Heat capacity at 300 K: calculated and measured

### CrSi (P213)
| source | value | notes |
|---|---|---|
| expt. | 44.88 J/(mol K) | heat capacity, 298.15 K |
| expt. | 10.792 cal/(mol K) | heat capacity, 298 K |
| r²SCAN | 43.8 J/(K mol CrSi) | calculated |
| PBEsol | 43.8 J/(K mol CrSi) | calculated |
| PET-OMAD-S (machine-learned potential) | 42.94 J/(K mol CrSi) | calculated |

### hexagonal TaSi2
| source | value | notes |
|---|---|---|
| expt. | 65.34 J/(mol K) | heat capacity, 298.15 K |
| expt. | 15.624 cal/(mol K) | heat capacity, 298 K |
| r²SCAN | 66.6 J/(K mol TaSi2) | calculated |

### rock-salt TiC (Fm-3m)
| source | value | notes |
|---|---|---|
| expt. | 33.8 J/(mol K) | heat capacity, NaCl type |
| expt. | 33.81 J/(mol K) | heat capacity, 298 K |
| PET-OMAD-S (machine-learned potential) | 35 J/(K mol TiC) | calculated |
| PBEsol | 34.18 J/(K mol TiC) | calculated |
| PBE | 34.98 J/(K mol TiC) | calculated |

### ZB InP
| source | value | notes |
|---|---|---|
| expt. | 45.5 J/(mol K) | heat capacity, 300 K |
| LDA | 45.12 J/(K mol InP) | calculated |
| r²SCAN | 45.24 J/(K mol InP) | calculated |
| PET-OMAD-S (machine-learned potential) | 45.26 J/(K mol InP) | calculated |

### antifluorite Be2C
| source | value | notes |
|---|---|---|
| expt. | 43.3 J/(mol K) | heat capacity, 298 K |
| expt. | 41.97 J/(mol K) | heat capacity, CaF2 type |
| expt. | 42 J/(mol K) | heat capacity, 293 K |
| expt. | 10.34 cal/(mol K) | heat capacity, 298.15 K |
| PBE | 39.03 J/(K mol Be2C) | calculated |
| PBEsol | 37.95 J/(K mol Be2C) | calculated |
| r2SCAN, quasi-harmonic to first order, at constant pressure | 39 J/(K mol Be2C) | calculated |

### Be2SiO4 (R-3)
| source | value | notes |
|---|---|---|
| expt. | 95.2 J/(mol K) | heat capacity, phenacite |
| expt. | 92.47 J/(mol K) | heat capacity, phenacite, 298 K |
| a learned potential, quasi-harmonic to first order, at constant pressure, on a structure that the potential relaxed and DFT didn't | 94.5 J/(K mol Be2SiO4) | calculated |

### Zr2BS (P63/mmc)
| source | value | notes |
|---|---|---|
| expt. | 87.88 J/(mol K) | heat capacity, polycrystal, 99.03% dense, 295 K |
| PBEsol, quasi-harmonic to first order, at constant pressure | 85.2 J/(K mol Zr2BS) | calculated |

### rock-salt TaC
| source | value | notes |
|---|---|---|
| expt. | 36.8 J/(mol K) | heat capacity, B1, 298 K |
| expt. | 36.6 J/(mol K) | heat capacity, cubic |
| expt. | 36.85 J/(mol K) | heat capacity, B1, 300 K, stoichiometric |
| expt. | 36.76 J/(mol K) | heat capacity, rock salt (B1), 298 K |
| PBE | 38.04 J/(K mol TaC) | calculated |
| PBEsol | 37.28 J/(K mol TaC) | calculated |
| r²SCAN | 38 J/(K mol TaC) | calculated |

### delta-AuSn (P63/mmc)
| source | value | notes |
|---|---|---|
| expt. | 12.263 cal/(mol K) | heat capacity, 298 K |
| expt. | 12.06 cal/(mol K) | heat capacity, 298.15 K |
| PBEsol | 50.72 J/(K mol AuSn) | calculated |

### Sr(OH)2 (Pnma)
| source | value | notes |
|---|---|---|
| expt. | 74.9 J/(mol K) | heat capacity, 298 K |
| expt. | 74.89 J/(mol K) | heat capacity, 298.15 K |
| r2SCAN+rVV10, quasi-harmonic to first order, at constant pressure, with the electrons' part, if any | 84.5 J/(K mol Sr(OH)2) | calculated |

### Cr2N (P-31m)
| source | value | notes |
|---|---|---|
| expt. | 17.3 cal/(mol K) | heat capacity, 298 K |
| expt. | 17.23 cal/(mol K) | heat capacity, 293 K |
| expt. | 69 J/(mol K) | heat capacity, 294 K, approximate value |
| r²SCAN | 60.9 J/(K mol Cr2N) | calculated |

### NiSe2 (Pa-3)
| source | value | notes |
|---|---|---|
| expt. | 18.04 cal/(mol K) | heat capacity, 298 K |
| expt. | 74.5 J/(mol K) | heat capacity, 298.15 K |
| PET-OMAD-S (machine-learned potential) | 72.96 J/(K mol NiSe2) | calculated |
| PBEsol | 73.65 J/(K mol NiSe2) | calculated |